| Crystal | Symmetry | Case | observed | Method | Remark | Result |
|---|---|---|---|---|---|---|
| neodymium oxybromide | P4/nmm, no. 129 | hole carriers | - | HSE06 | - | thermoelectric power at 600 K and a carrier density of 1e+18 cm⁻³ 737 uV/K; thermoelectric power at 600 K and a carrier density of 1e+19 cm⁻³ 539 uV/K; thermoelectric power at 600 K and a carrier density of 1e+20 cm⁻³ 344 uV/K; thermoelectric power at 600 K and a carrier density of 1e+21 cm⁻³ 165 uV/K |
| CdGa4As4Se | R3m | N on Se's site | - | HSE06 | - | acceptor ionization energy (0/-1) 0.04 eV; Ec − ε(0/-1) 1.07 eV |
| Sc8Sb | I4/mmm, no. 139 | 121Sb Mössbauer spectrum | - | r²SCAN | - | Sb isomer shift relative to InSb 2.06 mm/s; Sb Mössbauer quadrupole coupling constant e²qQ 1.63 mm/s; main component Vzz of the EFG tensor at Sb -3.71 ×10²¹ V/m²; asymmetry parameter of the electric field gradient at Sb 0.00 |
| ordered ZnGeAs0.5P1.5 | C2, no. 5 | - | - | r²SCAN | - | mean vibrational wavenumber of the Zn sublattice 155 cm-1; mean vibrational wavenumber of the Ge sublattice 197 cm-1; mean vibrational wavenumber of the As sublattice 188 cm-1; mean vibrational wavenumber of the P sublattice 310 cm-1 |
| GaAl3PN2As | Pm, no. 6 | - | - | rMS-RPBEl | - | average volume per atom 16 Å^3/atom |
| Ti15CrC8 | R3m | - | - | PBEsol | - | modulus of rigidity 70 GPa; Young's modulus 180 GPa |
| C12H10Mn2N4O10 | P21/c, no. 14 | - | - | r2SCAN+rVV10 shifted to the HSE06 gap | - | refractive index at 589 nm nearly normal to the bc plane 1.55; principal refractive index at 589 nm (axis inclined 3° to c) 1.81; index of refraction along b at a wavelength of 589 nm 1.83 |
| Ti5Si3B | P63/mcm, no. 193 | - | - | r²SCAN | - | heat of formation -0.8 eV/atom |
| Sc3Cu4Zn2 | C2/m, no. 12 | - | - | r²SCAN | - | ρλ along the worst axis 20.3 ×10⁻¹⁶ Ω m² |
| MnNbO3 | R-3c, no. 167 | - | - | HSE06 | - | magnetic moment 0.8 μB/atom |
| Ca5LaPd6 | Cmmm, no. 65 | - | - | r²SCAN | - | interband part of Im ε(ω) at a photon energy of 3 eV 6.7; interband part of Im ε(ω) at a photon energy of 5 eV 4.8 |
| Na2MgFeF7 | Imma | - | - | HSE06 | - | computed band-gap energy 5.4 eV |
| Ta2Mo2CN3 | P3m1, no. 156 | - | - | r²SCAN | - | heat of formation -0.7 eV/atom |
| Sr3Ca4Ag4 | Immm, no. 71 | - | - | r²SCAN | - | main component Vzz of the EFG tensor at Ca 0.53 ×10²¹ V/m²; asymmetry parameter of the electric field gradient at Ca 0.57; absolute value of the nuclear quadrupole coupling constant of calcium 0.526 MHz; highest zero-field quadrupole resonance frequency of the Ca nuclei 0.109 MHz |
| ruthenium monoboride | Immm, no. 71 | - | RuB (P-6m2): bulk modulus = 261 GPa (powder) | r²SCAN | - | modulus of rigidity 157 GPa; Young's modulus 402 GPa; lateral contraction ratio ν 0.28; theoretical density 9.06 g/cm³; bulk modulus 300 GPa; universal elastic anisotropy index 0.64 |
| β-silicon nitride | - | Mg_i migration, charge state +2 | - | r²SCAN | this method missed its lab check | Em along [0 0 1] 0.10 eV |